Simulation summary

| Compound | Space group | System | Theory | Remark | Result | measured |
|---|---|---|---|---|---|---|
| Ba1 Ir1 Ni1 Si2 | I-4m2, No. 119 | Ru substituting for Ir, substitution level 1/5 | BEEF-vdW | doubtful: it includes the strain energy of another functional's geometry | substitutional energy 0.29 eV | - |
| Ag4 Au1 Ga3 Sr2 | P-4m2, No. 115 | - | r²SCAN | - | average atomic basin volume of strontium from Bader analysis 19.8 Å^3; average atomic basin volume of silver from Bader analysis 23.7 Å^3; average atomic basin volume of gold from Bader analysis 26.2 Å^3; average atomic basin volume of gallium from Bader analysis 20.5 Å^3 | - |
| Al2 Ga1 In2 P5 | R3m, No. 160 | - | PET-MAD-S 1.6 (machine-learned potential) | - | average volume per atom 22.5 Å3/atom | - |
| F6 Fe1 Pa1 | Immm, No. 71 | - | r2SCAN+U | - | ΔE to VB top of opposite spin 1.35 eV | - |
| P21/m MoTe2(001) on P6/mmm NbAu2(10-10) | - | - | r2SCAN+rVV10 | - | work of separation 1.79 J/m^2; minimum atom–atom distance between film and substrate 2.64 Å; work function difference (MoTe2 minus NbAu2) 0.70 eV | - |
| Na3As-type Na3P | - | - | r2SCAN shifted to the HSE06 gap | - | refractive index n (λ → ∞) 2.56; ε_inf 6.56; real refractive index (589 nm) 2.91; birefringence Δn at long wavelengths 0.064; Δn(589 nm) 0.225; direct-transition absorption onset at α = 1 × 10⁴ cm⁻¹ 1.15 eV | - |
| crystalline HfN/a-Al2O3, interfacial oxygen 4.5 nm⁻² | - | - | r2SCAN with HSE06 band edges | a learned potential made the glass; doubtful | Schottky barrier Φp 4.301 eV | - |
| Al1 K1 O2 | Pbca, No. 61 | Zn substituting for Al | r2SCAN, against HSE06's band edges | - | acceptor ionization energy ΔEA from the valence band edge 2.06 eV; energy separation between the deepest defect level and the nearest band edge 2.06 eV; defect emission peak energy 2.87 eV; classical capture barrier 2.22 eV | - |
| Mg1 O1 | R3m, No. 160 | - | GGA-PBEsol | - | ΔHf -2.64 eV atom⁻¹ | Mg1 O1 (Fm-3m): formation enthalpy = -601.7 kJ/mol, or -3.118 eV/atom (298 K, Kubaschewski thermochemical tables) |
| Mn1 O24 P6 W3 | R3, No. 146 | - | r2SCAN+U | - | electron effective mass for density of states calculations 4.6 m_e; conduction band effective density of states Nc at room temperature 2.5e+20 cm^-3; spacing of the two lowest conduction bands in the spin channel of the CBM 0.00 eV; absolute energy difference between the majority- and minority-spin conduction band edges 0.33 eV; hole effective mass mh* 9.1 m_e; density of states effective mass of holes 13 m_e | - |
| RuO2F | Pnna | at 600 K | r²SCAN | - | median group velocity of heat-carrying phonons along the direction of highest thermal conductivity 2.5 km s⁻¹; median lifetime of phonons carrying heat along the best-conducting direction 6.5 ps | - |
| VPt3 on AlP(001) | - | - | r²SCAN | - | interface energy E_int 0.13 J/m^2 | - |
| Cu1 La1 Si3 | Cmmm, No. 65 | - | r²SCAN | - | spectral width of the indefinite-permittivity range 0.00 eV; mean interband ε″ (800–2500 nm) 38 | - |
| Al1 Ba2 H7 | C2/c, No. 15 | temperature: 300 K | r²SCAN | - | κ_lat (a axis) 4.9 W/m-K; b-axis lattice thermal conductivity 3.3 W/m-K; lattice thermal conductivity along the c axis 4.2 W/m-K | - |
| As4 S3 Te3 | Cm, No. 8 | +2.4% (001) biaxial strain | HSE06+D3 | - | theoretical direct band gap 1.289 eV; mh* (harmonic average over directions) 0.803 m_e; strain-induced change in total energy 5.460 meV per atom; mean in-plane stress σ∥ (positive = tensile) 1.345 GPa | - |
| Mn6Sn2CN | P4/mmm | - | r²SCAN | - | imaginary part of the dielectric constant due to interband transitions at 3 eV 13; imaginary part of the dielectric constant due to interband transitions at 5 eV 8.3 | - |
| Co1 Mg1 Sb1 | R-3m, No. 166 | - | r²SCAN | - | average spin moment per Co atom including induced moments 1.03 μ_B | - |
| MoN (10-10) deposited on Ir (100) | - | - | r2SCAN+rVV10 | - | work of separation 4.35 J/m^2; minimum atom–atom distance between film and substrate 1.97 Å | - |
| PdSi deposited on SiGe (110) | - | - | r²SCAN | - | interface energy E_int 1.00 J/m^2 | - |
| Rh1 Si2 Y2 | C2/m, No. 12 | Ag substituting for Rh, substitution level 1/6 | HISS | - | density of states within about 0.4 eV of the Fermi energy 0.422 states/eV per atom | - |
| Mg1 O12 P3 Sn1 Ti1 | R3c, No. 161 | - | r2SCAN+U | - | E_hull 39 meV per atom; crystallographic density Dx 3.50 g/cc; E_form (SOC) -2.629 eV atom⁻¹ | - |
| FeO(OH)·H2O | P21/c, No. 14 | - | r2SCAN+U+rVV10 | - | shear modulus of elasticity 56 GPa; Young's modulus E 142 GPa | - |
| RuRh5Pd2 | I4/mmm | neutral Rh-on-Pd antisite, 32-atom cell | GGA-PBEsol | - | density of states within about 0.4 eV of the Fermi energy 1.277 states/eV per atom | - |
| KTaWO6 | Ima2 | - | r2SCAN shifted to the HSE06 gap | - | refractive index at 589 nm for light polarized along a 2.08; refractive index at 589 nm for light polarized along b 2.06; refractive index nc at 589 nm 2.01 | - |